First-principles data

Crystal  Symmetry  System  Method  Result  experiment
Tl4PbTe3  R-3m  -  r²SCAN+rVV10  atomic volume 34 Å³/atom  Tl4PbTe3 (I4/mcm): volume = 31.96 Å³/atom (diffraction)
delafossite CuGaO2  R-3m  -  DFT-r2SCAN  electron density-of-states effective mass 0.50 m_0; electron effective mass in the lightest direction 0.40 m_0; effective electron mass mn* in the direction of largest mass 0.57 m_0; energy of the next band above the CBM at the same k-point, relative to the CBM 4.21 eV; density of states effective mass of holes mdh 14.12 m_0; minimum eigenvalue of the hole effective-mass tensor 1.60 m_0  -
cubic SrF2  Fm-3m  -  RPBE  mh* (harmonic average over directions) 2.442 m_0  -
Cd3HgS4  P-43m, cubic  -  PET-OMAD-S (machine-learned potential)  atomic volume 25 Å³/atom  -
cadmium pyroborate  P-1, triclinic  -  DFT-r2SCAN  theoretical density 5.14 g/cm^3; ΔE vs. competing phases -3 meV per atom; crystal binding energy relative to isolated atoms 5.25 eV/atom  -
BiVO4  Cm  -  DFT-PBE  enthalpy of formation -1.9 eV/atom  -
KWSbO6  Ima2, orthorhombic  -  DFT-HSE06  calculated bandgap 4.5 eV  -
elemental silicon-I  -  -  DFT (LDA)  calculated bandgap 0.5 eV  band gap = 1.12 eV (adamantine, 300 K)
Mg2AlO2(BO3)  P2/m, monoclinic  -  DFT-r2SCAN  atomic volume 9 Å³/atom  -
kyanite (Al2SiO5)  -  uniaxial strain ε = +1.5% along [001]  SevenNet-0+D3(BJ) (machine-learned potential)  strain-induced change in total energy 1.710 meV per atom; uniaxial stress σ (positive in tension) 3.969 GPa  -
Bi2OS2  P4/nmm  sheet, 1 layer  PET-MAD-S 1.6+D3(BJ) (machine-learned potential)  cleavage energy 0.6 J m-2  -
PbHfO4  Pc  -  r²SCAN+rVV10  total magnetic moment per atom 0.0 Bohr magnetons per atom  -
Li2GeS3  Imm2  -  DFT-HSE06  calculated bandgap 2.4 eV  -
CdPdTe  F-43m, cubic  (100) slab  DFT-PBE  specific surface energy 0.5 J m-2  -
BiBO2F2  P3121, trigonal  -  DFT-PBE  enthalpy of formation -2.1 eV/atom  -
Li4Ba3Ti2N6  C2/m, monoclinic  -  r²SCANh  enthalpy of formation -1.1 eV/atom  -
niobium dioxide fluoride  Cc, monoclinic  -  DFT-HSE06  calculated smallest direct gap 3.67 eV  NbO2F (alloy, Pm-3m): band gap = 3.29 eV (UV-vis diffuse reflectance)
titanium(IV) oxide-II  Pbcn, orthorhombic  temperature: 300  DFT-r2SCAN  four-phonon contribution to the total scattering rate of heat-carrying phonons at 300 K (BTE, r2SCAN) 7 %; phonon mean free path at which the normalized cumulative κL reaches 0.5 (BTE with r2SCAN, T = 300 K) 21.5 nm  -
AgSe3  Im-3m, cubic  -  r²SCAN+D4  atomic volume 21 Å³/atom  -
Lu2GaAlO6  Ibca, orthorhombic  -  DFT-HSE06  enthalpy of formation -3.1 eV/atom  -
BiSbCl2  C2/m, monoclinic  -  optB86b-vdW  total magnetic moment per atom 0.0 Bohr magnetons per atom  -
CsHg4Cl5  I4/mmm, tetragonal  -  DFT-PBE  theoretical density 5.71 g/cm^3; ΔE vs. competing phases 180 meV per atom; crystal binding energy relative to isolated atoms 1.55 eV/atom  -
SiO2: α-quartz with 1 N and 1 O added, structure dcced2  -  -  DFT-r2SCAN  energy change from the start -4.31 eV  -
anhydrous beryllium sulfate  P3121, trigonal  gap: HSE06  the Bethe-Salpeter equation (on r²SCAN's bands)  Bethe-Salpeter binding energy Eb of the first singlet exciton 1.717 eV; energy of the first bright exciton relative to the lowest singlet exciton 398 meV; total oscillator strength density of the lowest-lying bright exciton 0.14 per nm³; f_osc (first bright exciton, optimal polarization) 0.2 per nm³; energy of the lowest singlet exciton relative to the lowest triplet 628.3 meV  -